HSE06 gives TmAgTe₂ [P-3m1] (remark: 4f levels left out) a computed band gap of 1.27 eV.
Experimentally, SrCu4TiO(PO4)4 (P4212) has a volume of 11.76 Å³/atom (296 K, diffraction). r2SCAN predicts that SrCu₄TiO(PO₄)₄ [P42₁2] has a volume of 11.8 Å³ per atom.
r2SCAN predicts that the (010) surface of Sr2YRhO6 [P21/c] (ending in O over O and Sr) has a surface energy of 1.24 J/m².
r2SCAN predicts that ZrPd₃ [P6₃/mmc] has a states at the Fermi level of 0.37 per eV per atom.
r2SCAN predicts that Ca₃In₂Ga₄ [P3m1] has a volume of 23.1 Å³ per atom.
HSE06 gives the point defect Sr_Ag in AgCuZnSiTe₄ [I-4] a transition level above valence band (+1/0) of 0.97 eV and a transition level below conduction band (+1/0) of 0.01 eV.
r2SCAN gives a (111) slab of Ti₃B₂ [P4/mbm] a surface energy of 2.79 J/m².
r2SCAN gives LiY3S4 [Pm-3m] a permittivity at 633 nm (ε1) of -2.0 and a permittivity at 633 nm (ε2) of 1.9.
r2SCAN+rVV10 gives Tl₃Sm₂BiSe₆ [C2/m] an electron mass (along [10−1]) of 0.13 m_e, an electron mass (at 5° from [101]) of 0.42 m_e and an electron mass (along b) of 0.45 m_e.
r2SCAN gives BaCa₃Si₁₀O₆N₁₂ [P1] (remark: signs depend on the cell's orientation) a Pockels coefficient (r62) of -0.18 pm/V, a Pockels coefficient (r22) of -0.17 pm/V, a Pockels coefficient (r12) of -0.12 pm/V, a Pockels coefficient (r21) of 0.11 pm/V, a Pockels coefficient (r32) of 0.09 pm/V and a Pockels coefficient (r43) of -0.07 pm/V.
Boltzmann equation in PET-MAD, on a structure that the potential relaxed and DFT didn't gives Al4GeO8 [C2/m] (temperature: 300, grain: 20) a share of the lattice thermal conductivity that is tunnelling between modes at 300 K by the Boltzmann equation in a learned potential of 2.07 %, a share of the heat-carrying phonons' scattering that is by four-phonon collisions at 300 K by the Boltzmann equation in a learned potential of 2.9 %, a free path beyond which half of the heat is carried at 300 K by the Boltzmann equation in a learned potential of 46.6 nm, a lattice thermal conductivity along a at 300 K by the Boltzmann equation in a learned potential of 15.62 W/(m K), a lattice thermal conductivity along b at 300 K by the Boltzmann equation in a learned potential of 41.27 W/(m K) and a lattice thermal conductivity along c at 300 K by the Boltzmann equation in a learned potential of 20.69 W/(m K).
r2SCAN+rVV10 predicts that a film of Xe(111) on BaB₂O₄(11-20) has a work of separation of 0.221 J/m², a shortest distance across of 3.27 Å and an interface dipole of 0.0751 eV.